First-principles data

## BiSbSeTe2 (R3m), sheet, 2 layers
PET-MAD-S 1.6+D3(BJ) (machine-learned potential) results
cleavage energy: 0.36 J/m²

## PaAg₂ (R3̄m, No. 166)
r2SCAN+rVV10 results
density: 12.23 g/cm³
energy above competing phases: 140 meV/atom
cohesive energy: 4.19 eV/atom
states at Fermi level: 1.30 per eV per atom

## CsCuSe4 (P212121)
DFT-r2SCAN results
formation energy: -0.52 eV per atom

## SrZn₂N₂ (P3̄m1, No. 164)
PET-OMAD-S (machine-learned potential) results
elastic constant C44: 86.54 GPa
Poisson's ratio (Hill average): 0.222
longitudinal speed of sound in a polycrystal: 6.083 km/s
transverse speed of sound in a polycrystal: 3.638 km/s
elastic Debye temperature: 507.6 K

## Y₂Cu₅Be₁₂ (R3m, No. 160)
DFT-PBE results
volume: 11.2 Å³ per atom

## NbRe₂ (I4/mmm, No. 139)
DFT-PBEsol results
resistivity times mean free path, ρλ (in the basal plane): 5.362 10⁻¹⁶ Ω m²
resistivity times mean free path, ρλ (along c): 6.759 10⁻¹⁶ Ω m²

## La₅Sn₃ (I4/mcm, No. 140)
DFT-r2SCAN results
spin polarisation of the current, negative for the minority spin: 15 %
lowest plasma frequency of any direction: 1.32 eV
highest plasma frequency of any direction: 2.63 eV
resistivity times mean free path: 37.2 10⁻¹⁶ Ω m²
resistivity times mean free path, along the best axis: 21.8 10⁻¹⁶ Ω m²
resistivity times mean free path, along the worst axis: 57.6 10⁻¹⁶ Ω m²

## ordered In₀.₅Ga₀.₂₅Al₀.₂₅As (P4̄2m, No. 111)
DFT-PBEsol results
remark: doubtful: the gap is so narrow that the bands may be inverted
hole mass (harmonic mean over directions): 0.051 m_e

## Cu₃Ni₄O₇ (R3, No. 146)
DFT-r2SCAN results
formation energy: -0.90 eV per atom

## fluorite CdF₂ (Fm3̄m, No. 225)
DFT-PBEsol results
remark: without LO-TO splitting
highest zone-center phonon: 304 cm⁻¹
experiment: highest zone-centre phonon 315 cm⁻¹ (300 K, Raman scattering)

## NaMnFeF₆ (P321, No. 150)
r2SCAN+U results
volume: 13.0 Å³ per atom

## NiFeS₄ (P2₁/c, No. 14)
DFT-r2SCAN results
density: 4.74 g/cm³
energy above competing phases: 14 meV/atom
cohesive energy: 3.98 eV/atom

## AgWO₃(OH)·H₂O (P2₁, No. 4)
DD-r2SCANH with spin-orbit coupling results
excess of the least direct gap over the band gap by DD-r2SCANH: 0.00 eV

## CoCl2·2H2O (C2/m)
r2SCAN+rVV10 results
density: 2.63 g/cm³
energy above competing phases: 1 meV/atom
cohesive energy: 3.60 eV/atom
experiment: density 2.477 g/cm³ (298 K, specific gravity 25/25 C)

## K₃ZnP₂H (Cm, No. 8)
DFT-HSE06 results
calculated least direct gap: 2.17 eV

## RbBr₂Cl (R3m, No. 160)
DFT-r2SCAN results
calculated band gap: 2.37 eV

## Ca5Ni2B4N6 (P-4m2), no spin
DFT-PBE results
formation energy: -0.96 eV per atom

## bcc Sn (Im-3m)
DFT-r2SCAN results
volume: 26.8 Å³ per atom
experiment: Sn (I41/amd): volume 27.06 Å³/atom (298 K, diffraction)

## Ba₂MnReO₆ (Fm3̄m, No. 225)
r2SCAN+U results
calculated band gap: 0.00 eV

## tetragonal KHF₂
DFT-PBEsol results
bulk modulus: 29 GPa
experiment: bulk modulus 25.1 GPa (powder)

## LiLaOI2 (P4/nmm), temperature: 300
Boltzmann equation in r2SCAN+D4 results
mean lattice thermal conductivity at 300 K by the Boltzmann equation in r2SCAN: 2.36 W/(m K)

## tetragonal perovskite PbTiO₃, at 4 GPa
DFT-PBEsol results
lowest optical phonon at the zone centre (negative if imaginary): 65.96 cm⁻¹
mean lattice thermal conductivity at 300 K: 4.419 W/(m K)
lattice thermal conductivity across the c axis at 300 K: 5.103 W/(m K)
lattice thermal conductivity along the c axis at 300 K: 3.050 W/(m K)
mean lattice thermal conductivity at 300 K with a single isotope of each element: 4.431 W/(m K)
experiment: PbTiO3 (P4mm) at ambient pressure: thermal conductivity 2 W/(m K) (single crystal)

## 2H-SnS₂, under biaxial strain of -1% in the (0001) plane
PBE+D3(BJ) results
lattice constant a: 3.631 Å
lattice constant c: 5.844 Å
density: 4.549 g/cm³
mean distance to the nearest neighbour: 2.573 Å
shortest distance from Sn to its first shell of neighbours: 2.573 Å
longest distance from Sn to its first shell of neighbours: 2.573 Å
experiment: unstrained SnS2 (CdI2 type, P-3m1): a = 3.639, c = 5.884 Å; unstrained SnS2 (hexagonal, P-3m1): density 4.51 g/cm³

## Y₃O₄Cl (Cmcm, No. 63)
DFT-r2SCAN results
volume: 17.0 Å³ per atom